{"compound": "tetragonal TaTe4", "space_group": "P4/mcc", "method": "r2SCAN+rVV10", "highest mode slope [cm-1/GPa]": 2.3, "highest mode Gruneisen parameter": 0.55, "least Gruneisen parameter of modes from 50 cm-1": -0.6, "bulk modulus [GPa]": 42}
{"compound": "L12 TiIr3", "method": "MS-PBEl", "density of states within about 0.4 eV of the Fermi level [states/eV per atom]": 0.693}
{"compound": "Sc2FeRuRh4B2", "space_group": "P4/mbm", "method": "DFT (r2SCAN)", "calculated band gap [eV]": 0.00}
{"compound": "cubic BaSnO3", "system": "hole carriers", "method": "HSE06 + spin-orbit coupling", "Seebeck coefficient at 600 K (doping 1e+18 per cm³) [μV/K]": 812, "Seebeck coefficient at 600 K (doping 1e+19 per cm³) [μV/K]": 614, "Seebeck coefficient at 600 K (doping 1e+20 per cm³) [μV/K]": 416, "Seebeck coefficient at 600 K (doping 1e+21 per cm³) [μV/K]": 223}
{"compound": "Mo0.5W0.5Te2/PtSeTe heterobilayer", "method": "r2SCAN+rVV10 with HSE06 band edges", "remark": "this method failed a lab check: barrier for holes", "hole barrier from the lower sheet into the upper [eV]": 0.147}
{"compound": "SrRhIrSi2", "space_group": "I-4m2", "method": "DFT (r2SCAN)", "interband ε2 (0.5 eV)": 15, "interband ε2 (0.75 eV)": 22, "interband ε2 (1 eV)": 22, "interband ε2 (1.25 eV)": 19, "interband ε2 (1.5 eV)": 18, "interband ε2 (2 eV)": 12}
{"compound": "tetragonal AgCu2PSe4", "space_group": "I-42m", "system": "silver monovacancy, in the growth limit that most favours this defect", "method": "r2SCAN with HSE06 band edges", "formation energy with Fermi level at valence band top (charge 0) [eV]": 0.33, "formation energy with Fermi level at valence band top (charge -1) [eV]": 0.37}
{"compound": "tetragonal Hg5S2Se2Te", "space_group": "I-4m2", "method": "PET-OMat-S (machine-learned potential)", "lowest optical phonon at the zone centre (negative if imaginary) [cm⁻¹]": 15.75}
{"compound": "Cu3Ag3Sn4Si6P12", "space_group": "R3m", "method": "hybrid DFT (HSE06)", "volume [Å³/atom]": 19.2}
{"compound": "tetragonal Zr4SiTe2", "space_group": "I4/mcm", "method": "DFT (r2SCAN)", "shear modulus [GPa]": 50.2, "Young's modulus [GPa]": 126, "Poisson ratio": 0.26, "density [g/cm³]": 6.86, "hydrostatic bulk modulus [GPa]": 85.3, "universal anisotropy index": 0.16}
{"compound": "La2Ni4CuAs3", "space_group": "P-4m2", "method": "DFT (r2SCAN)", "bulk modulus [GPa]": 127}
{"compound": "SrRh2Ga2B", "space_group": "P4/mmm", "method": "DFT (r2SCAN)", "interband ε2 (0.5 eV)": 20, "interband ε2 (0.75 eV)": 21, "interband ε2 (1 eV)": 32, "interband ε2 (1.25 eV)": 21, "interband ε2 (1.5 eV)": 19, "interband ε2 (2 eV)": 9.6}
{"compound": "trigonal Ni10SnP3", "space_group": "P-3m1", "method": "DFT (r2SCAN)", "absorption of a small sphere in water (400 to 700 nm) [μm²/μm³]": 19, "absorption of a small sphere in water (700 to 1350 nm) [μm²/μm³]": 5.0}
{"compound": "orthorhombic WAlO4", "space_group": "Immm", "method": "DFT (PBEsol)", "density of states within about 0.4 eV of the Fermi level [states/eV per atom]": 0.347, "energy relative to the Cmmm order [meV/atom]": 90.15}
{"compound": "monoclinic Na2LiBiMg2O6", "space_group": "C2/m", "method": "DFT (r2SCAN)", "calculated least direct gap with spin-orbit coupling [eV]": 2.84}
{"compound": "tetragonal BaCa2Mg", "space_group": "I4/mmm", "method": "DFT (r2SCAN)", "nearest neighbours (Ca–Mg) [Å]": 3.56, "nearest neighbours (Ba–Mg) [Å]": 3.60, "nearest neighbours (Ba–Ca) [Å]": 4.11}
{"compound": "Ba2Ag2ZnO2Se2", "space_group": "Cmce", "method": "DFT (r2SCAN)", "elastic constant (C11) [GPa]": 75.2, "elastic constant (C12) [GPa]": 36.6, "elastic constant (C13) [GPa]": 36.6, "elastic constant (C22) [GPa]": 115, "elastic constant (C23) [GPa]": 32.2, "elastic constant (C33) [GPa]": 115}
{"compound": "Cr3B4", "space_group": "Immm", "method": "r2SCAN0", "formation energy [eV/atom]": -0.15, "experiment": "formation enthalpy -281.2 kJ/mol, or -0.4163 eV/atom (orthorhombic, 298 K)"}
{"compound": "tetragonal TaNb4Ni4P4", "space_group": "I4/m", "method": "DFT (r2SCAN)", "field gradient Vzz (Ta) [×10²¹ V/m²]": -8.18, "field gradient's asymmetry (Ta)": 0.00, "quadrupole coupling size (Ta) [MHz]": 627, "highest NQR line (Ta) [MHz]": 134, "field gradient Vzz (Nb) [×10²¹ V/m²]": -3.94, "field gradient's asymmetry (Nb)": 0.34}
{"compound": "trigonal CsIrO2", "space_group": "P-3m1", "method": "r2SCAN+D3(BJ)-ATM", "lowest optical phonon at the zone centre (negative if imaginary) [cm⁻¹]": 38.21, "mean electronic relative permittivity": 6.346, "long-wavelength refractive index (mean over directions)": 2.519, "birefringence (extraordinary less ordinary index)": -0.276}
{"compound": "SrNiCuAl5", "space_group": "Imm2", "method": "DFT (r2SCAN)", "elastic constant (C44) [GPa]": 59.4, "elastic constant (C55) [GPa]": 63.1, "elastic constant (C66) [GPa]": 78.8}
{"compound": "hexagonal Ta4Nb3", "space_group": "P6/mmm", "system": "(0001) in-plane biaxial strain of -2.4%", "method": "DFT (PBEsol)", "lowest optical phonon at the zone centre (negative if imaginary) [cm⁻¹]": 88.29}
{"compound": "Ti4ZnBi2", "space_group": "I4/mcm", "method": "DFT (r2SCAN)", "shear modulus [GPa]": 50, "Young's modulus [GPa]": 123}
{"compound": "orthorhombic GaAlN2", "space_group": "Pmc21", "system": "hole carriers", "method": "r2SCAN + spin-orbit coupling", "Seebeck coefficient at 900 K (doping 1e+18 per cm³) [μV/K]": 802, "Seebeck coefficient at 900 K (doping 1e+19 per cm³) [μV/K]": 604, "Seebeck coefficient at 900 K (doping 1e+20 per cm³) [μV/K]": 407, "Seebeck coefficient at 900 K (doping 1e+21 per cm³) [μV/K]": 216}
{"compound": "tetragonal RhPt3Cu2", "space_group": "P4/mmm", "method": "DFT (r2SCAN)", "field gradient Vzz (Rh) [×10²¹ V/m²]": -3.55, "field gradient's asymmetry (Rh)": 0.00, "field gradient Vzz (Cu) [×10²¹ V/m²]": -0.28, "field gradient's asymmetry (Cu)": 0.00, "quadrupole coupling size (Cu) [MHz]": 1.51, "highest NQR line (Cu) [MHz]": 0.756}
{"compound": "trigonal ZnPtAsO6", "space_group": "P-31c", "method": "DFT (r2SCAN)", "quadrupole coupling size (As) [MHz]": 24.8, "highest NQR line (As) [MHz]": 12.4, "field gradient Vzz (O) [×10²¹ V/m²]": -12.0, "field gradient's asymmetry (O)": 0.40, "quadrupole coupling size (O) [MHz]": 7.40, "highest NQR line (O) [MHz]": 2.16}
{"compound": "MgSc2O", "space_group": "R3m", "method": "DFT (LDA)", "remark": "doubtful: it includes the strain energy of another functional's geometry", "formation energy [eV/atom]": -1.69}
{"compound": "tetragonal BiOBr", "space_group": "P4/nmm", "system": "geometry optimized at the r²SCAN+rVV10 level", "method": "r2SCANh", "calculated band gap [eV]": 3.12, "experiment": "optical gap 2.64 eV (powder, indirect, diffuse reflectance Tauc plot)"}
{"compound": "perovskite SmMnO3", "method": "r2SCAN+U", "elastic constant (C11) [GPa]": 190, "elastic constant (C12) [GPa]": 142, "elastic constant (C13) [GPa]": 110, "elastic constant (C22) [GPa]": 301, "elastic constant (C23) [GPa]": 133, "elastic constant (C33) [GPa]": 262}
{"compound": "Ba2CeNbO6", "space_group": "C2/m", "method": "r2SCAN+U", "formation energy [eV/atom]": -3.40}
{"compound": "Mg(10-10)/TaC(100)", "method": "r2SCAN+rVV10", "work of separation [J/m²]": 1.65, "shortest distance across [Å]": 2.18, "contact potential [eV]": -0.0230}
{"compound": "dolomite CaMg(CO3)2", "space_group": "R-3", "method": "BLYP", "isotropic shear modulus [GPa]": 42.9, "isotropic Young's modulus [GPa]": 110, "isotropic Poisson's ratio": 0.283, "elastic constant C11 [GPa]": 183, "elastic constant C12 [GPa]": 61.3, "elastic constant C13 [GPa]": 49.4, "experiment": "shear modulus 45 GPa (dolomite), Young's modulus 116.6 GPa (dolomite), Poisson's ratio 0.3 (dolomite, isotropic polycrystalline average), C11 206 GPa (Brillouin scattering), C12 71 GPa (dolomite), C13 59 GPa (Brillouin scattering)"}